formula, symmetry, system, experiment, functional, remark, result
Y4ZrIr5, P4/mmm, -, -, r2SCAN, -, lightness (L*) 75; CIE 1976 a* coordinate 5; b* (CIELAB color) 18; CIELAB chroma 19
cubic PbTe(100) on top of rock-salt NaI(100), -, -, -, r²SCAN+rVV10, -, separation work 0.456 J m-2; d_min (film–substrate) 3.23 Å; dipole potential step across the interface 0.411 eV
Ca7Tl3N2, Cmmm, -, -, r2SCAN, -, (ρλ)_max (worst transport axis) 56.7 ×10⁻¹⁶ Ω m²
Sr2MgSnO5, Cmc21, -, -, r2SCAN, -, elastic stiffness C44 67.2 GPa; elastic stiffness C55 37.2 GPa; elastic stiffness C66 67.8 GPa
Zr2Co, I4/mcm, -, "formation enthalpy = -79.19 kJ/mol, or -0.2736 eV/atom (298 K, direct synthesis calorimetry)", LDA, -, enthalpy of formation -0.33 eV per atom
Sc2ZrCo2, P4/mbm, -, -, r2SCAN, -, magnetization M 0.00 μB per atom
Sn2PbSi5, P-42m, uniaxial strain ε = -1.5% along [001], -, r2SCAN, without LO-TO splitting, maximum zone-center phonon frequency (no LO-TO splitting) 427 cm⁻¹
ordered InAs0.5P0.5, P4/mmm, superlattice period 3 + 3, -, HSE06, -, average DOS within approximately ±0.4 eV of the Fermi level 0.385 states/eV per atom
Ca2CuF6, Cmce, -, -, r²SCAN+U, -, average Bader volume of Ca 11.2 Å3; average Bader volume of Cu 10.2 Å3; average Bader volume of F 13.8 Å3
ScZnAl2, P4/mmm, -, -, r2SCAN, -, cell volume per atom 16.8 A^3/atom
ScFe4Ge2, P42/mnm, -, -, r2SCAN, -, shortest Fe–Ge bond length 2.43 Å; shortest Sc–Ge bond length 2.89 Å
FeNi4Pt4, I4/mmm, -, -, r2SCAN, -, average Bader charge of Fe 0.81 e; average Bader charge of Ni 0.28 e; average Bader charge of Pt -0.48 e
CdFe2F6, P42/mnm, -, -, r²SCAN+U, -, shear modulus 29 GPa; Young's modulus E 78 GPa
KAgSe, P4/nmm, -, -, "AMSET without the carriers' screening of phonons (r²SCAN's bands fitted to HSE06's, with spin-orbit coupling)", -, "ratio of POP to total scattering rate for holes in the pristine crystal at T = 600 K 99 %; best-to-worst-axis S²σ ratio at 600 K from AMSET, at the hole concentration that maximises the best-axis S²σ 88.6; (S²σ)_max for hole doping along the highest-PF axis (AMSET, T = 600 K) 8.5 μW/(cm K²); AMSET-predicted p-type electrical conductivity at a carrier density of 10¹⁹ cm⁻³ and T = 600 K 5 S/cm; μ_h (p = 10¹⁹ cm⁻³, 600 K, AMSET) 3 cm² V⁻¹ s⁻¹"
TiVRhGa, F-43m, -, -, r²SCAN with spin–orbit coupling, -, Ti orbital magnetic moment (spin quantization axis along a) 0.004 Bohr magnetons; V orbital magnetic moment (spin quantization axis along a) -0.004 Bohr magnetons; Rh orbital magnetic moment (spin quantization axis along a) -0.002 Bohr magnetons
Mo0.25V0.75O2, P42/mnm, random alloy, -, r²SCAN+U, -, cell volume per atom 10.3 A^3/atom